DFT results

Q: What does r²SCAN+U give for VLi5O4F in Cc?
A: The magnetic moment is 0.09 Bohr magnetons per atom.

Task: estimate the PBEsol result for Sn2Al3CuCa3 in P-62m.
Answer: electrical resistivity at 300 K 33.9 μΩ·cm

Task: estimate the r2SCAN result for BiP4O12 in C2/c.
Answer: average phonon frequency of the Bi atoms 103 1/cm, average phonon frequency of the P atoms 603 1/cm and average phonon frequency of the O atoms 511 1/cm

Task: estimate the r2SCAN result for Zn15Cu2Ca2 in R-3m.
Answer: color coordinate L* 85, CIELAB a* 1, b* (CIELAB color) -1 and chroma C* 2

Q: What does PET-OMAD-S (machine-learned potential) give for the (100) surface of RuW2Se4 in P-1 (13.1 Å slab)?
A: The surface formation energy is 0.32 J/m^2.

Q: What does r²SCAN+rVV10 give for F-43m GaAs(110) on P63/m Si3N4(10-10)?
A: The work of separation is 1.64 J/m^2, the shortest interatomic distance across the interface is 1.89 Å and the interface dipole Δ is -1.34 eV.

Q: What does r2SCAN give for a neutral boron vacancy in AgBGeO4 in I-4 (28-atom cell, chemical potentials of the pure elements)?
A: The E_f is 7.77 eV.

Q: What does r2SCAN give for TiLa2CaO6 in P2_1/c?
A: The rms displacement u_rms of Ca along [100] at T = 298 K is 0.071 Å, the b-axis RMS displacement of Ca at 298 K is 0.070 Å, the rms vibrational amplitude of calcium in the c direction at 298 K is 0.073 Å, the rms displacement u_rms of La along [100] at T = 298 K is 0.080 Å, the b-axis RMS displacement of La at 298 K is 0.076 Å and the rms vibrational amplitude of lanthanum in the c direction at 298 K is 0.080 Å.

Q: What does r²SCAN+rVV10 give for HoCeH2I4 in P-6m2 (remark: 4f levels left out)?
A: The E_above_hull is 11 meV/atom, the crystallographic density Dx is 6.15 g cm⁻³, the net magnetic moment excluding Ho 4f moments is 1 μB per formula unit and the spin-orbit-corrected formation energy per atom is -1.375 eV per atom.

Q: What does r2SCAN give for ZnNi8 in I4/mmm?
A: The mean imaginary dielectric constant ε₂ due to interband transitions at wavelengths of 800 to 2500 nm is 41.

Task: estimate the r²SCAN+rVV10 result for the (11-20) surface of BiSr2Li3 in R-3m.
Answer: surface formation energy 0.47 J/m^2

Q: What does r²SCAN+rVV10 with HSE06 band edges give for a carbon vacancy in C17H10AgF5N4O2 in P-1 (Wyckoff position 2i (0.12, 0.54, 0.41), chemical potentials set by the decomposition products)?
A: The midgap formation energy is 0.79 eV.

Task: estimate the r2SCAN result for Th3P4-type La3Te4.
Answer: atomic volume 32.8 Å³/atom
In the lab, it shows a volume of 31.79 Å³/atom (diffraction).

Q: What does r²SCAN+rVV10 give for a film of P4/mmm Sr2Nb5O9(001) on I4_1/amd HfSiO4(110) (remark: this method failed a lab check: work of separation)?
A: The work of separation is 0.78 J/m^2.

Task: estimate the r²SCAN+rVV10 result for Mg2Rb2S3 in C2/m.
Answer: absolute value of the nuclear quadrupole coupling constant of magnesium 4.54 MHz and highest ν_NQR(Mg) 1.22 MHz

Q: What does r²SCAN with HSE06 band edges give for a barium vacancy in TaLaBa2O6 in P2_1/c (defect formation energy minimized over growth conditions) (remark: further charges may be stable)?
A: The midgap formation energy is 0.33 eV.

Q: What does WC give for HfSnGe2O8 in C2/m (remark: doubtful: it includes the strain energy of another functional's geometry)?
A: The formation energy is -2.11 eV per atom.

Q: What does HSE06 give for a substitutional nitrogen impurity at the oxygen site adjacent to a substitutional carbon impurity at the oxygen site in monoclinic ZrO2 (remark: C_O–N_O(+7) may not be converged; a level of C_O–N_O may be missing)?
A: The μ_spin(q = +7) is 0 Bohr magnetons.

Q: What does r2SCAN give for Ni2Al in Pnma?
A: The 3d-projected electron count per Ni site in the occupied bands is 8.9, the normalized first moment of the occupied Ni 3d projected density of states about EF is -2.01 eV, the 3p-projected electron count per Al site in the occupied bands is 2.4 and the normalized first moment of the occupied Al 3p projected density of states about EF is -4.26 eV.

Q: What does r²SCAN+rVV10 give for BaZnMnSe3 in Cmcm?
A: The E_above_hull is 48 meV/atom, the cohesive energy Ec is 3.93 eV per atom and the crystallographic density Dx is 5.57 g cm⁻³.

Task: estimate the BEEF-vdW result for Sc3As2Te in I4/mmm.
Answer: electronic density of states near the Fermi level (within about 0.4 eV) 0.386 states/eV per atom

Q: What does r²SCAN with HSE06 band edges give for O vacancy in ScAlTeO6 in P-31c (remark: further charges may be stable)?
A: The (2+/+) defect level above the top of the valence band is 2.08 eV, the (2+/+) defect level below the bottom of the conduction band is 3.22 eV, the (+/0) defect level above the top of the valence band is 2.23 eV and the (+/0) defect level below the bottom of the conduction band is 3.06 eV.

Task: estimate the HSE06 result for MoNbTa3S10 in R3m.
Answer: largest magnitude of the magnetisation integrated over one Nb-centred atomic sphere 0.48 Bohr magnetons and largest magnitude of the magnetisation integrated over one Ta-centred atomic sphere 0.37 Bohr magnetons

Task: estimate the r2SCAN result for Y2MgRh5Si2 in P4/mbm.
Answer: 4d-projected electron count per Y site in the occupied bands 2.0, normalized first moment of the occupied Y 4d projected density of states about EF -2.98 eV, 4d-projected electron count per Rh site in the occupied bands 8.5, normalized first moment of the occupied Rh 4d projected density of states about EF -2.85 eV, 3p-projected electron count per Si site in the occupied bands 2.7 and normalized first moment of the occupied Si 3p projected density of states about EF -4.45 eV

Q: What does r²SCAN+rVV10 give for a neutral molybdenum vacancy (site 1 of 2) in VMo3Se8 in P-6m2 (simulation box of 36 atoms)?
A: The mean outward relaxation of the nearest neighbours around the defect is 0.003 Å and the maximum host-atom displacement Δr_max is 0.054 Å.

Q: What does r2SCAN give for the (0001) surface of SnVO2 in R-3m (ending in half a plane of Sn over O)?
A: The out-of-plane displacement of outer tin atoms (positive away from the slab centre) is -0.16 Å.

Task: estimate the r²SCAN+U+rVV10 result for TiSbO2 in Pm.
Answer: crystallographic density Dx 5.24 g cm⁻³, energy above the lowest-energy combination of other phases 231 meV/atom and D(EF) 0.09 per eV per atom

Q: What does HSE06 with spin–orbit coupling give for Al5W in P6_322?
A: The undoped electrical conductivity over relaxation time at 300 K is 370 ×10¹⁸ per Ω m s, the undoped electrical conductivity over relaxation time at 600 K is 370 ×10¹⁸ per Ω m s and the undoped electrical conductivity over relaxation time at 900 K is 370 ×10¹⁸ per Ω m s.

Task: estimate the r²SCAN with HSE06 band edges result for Cu vacancy in CuZn2InSe4 in I-42m (in the growth that favours it most).
Answer: midgap formation energy 0.13 eV

Q: What does r²SCAN+D3(BJ)-ATM give for CaSrSb2N2 in Pm?
A: The CaSbN–SrSbN mixing energy (P21/m endmembers as reference) is 24.32 meV/atom.

Task: estimate the HSE06 result for VCl4 in P-1.
Answer: theoretical electronic band gap 2.06 eV

Task: estimate the PBEsol result for cubic diamond (C) (strained +3% in shear between [110] and [001]) (remark: without LO-TO splitting).
Answer: highest Γ-point phonon frequency 1345 1/cm
As measured, unstrained C (diamond, Fd-3m) has a highest zone-centre phonon of 1332 cm⁻¹ (single crystal, Raman).